Calculated properties

When spinel Y2MgTe4 is calculated with r2SCAN+rVV10 (remark: without LO-TO splitting), the top zone-centre optical mode is 235 cm-1.
We ran r2SCAN on orthorhombic Rb2Pd(NO2)2Cl2 (Cmce, #64) (remark: has imaginary modes; without LO-TO splitting) and found that its top zone-centre optical mode is 1415 cm-1.
We ran MACE-MPA-0 (machine-learned potential) on orthorhombic Rb2Ag2HfSe4 (C222, #21) (remark: without LO-TO splitting) and found that its top zone-centre optical mode is 216 cm-1.
When tetragonal Ti3Cu4 (I4/mmm, #139) is calculated with PET-OMat-S (machine-learned potential) (remark: without LO-TO splitting), the top zone-centre optical mode is 318 cm-1.
We ran r2SCAN on tetragonal Au2CoSnS4 (I-42m, #121) (remark: without LO-TO splitting) and found that its top zone-centre optical mode is 350 cm-1.
We ran PBEsol on monoclinic Ti2Si2O7 (C2/m, #12) (remark: without LO-TO splitting) and found that its top zone-centre optical mode is 1184 cm-1.
We ran PET-OMat-S (machine-learned potential) on tetragonal Ni2AuGa (P4/mmm, #123) (-2.4% isotropic strain within the (001) plane) (remark: without LO-TO splitting) and found that its top zone-centre optical mode is 237 cm-1.
Experimentally, CeO2 (Fm-3m) has a highest zone-centre phonon of 462 cm⁻¹ (cubic fluorite, powder, Raman spectroscopy). When fluorite CeO2 is calculated with r2SCAN (remark: without LO-TO splitting), the top zone-centre optical mode is 435 cm-1.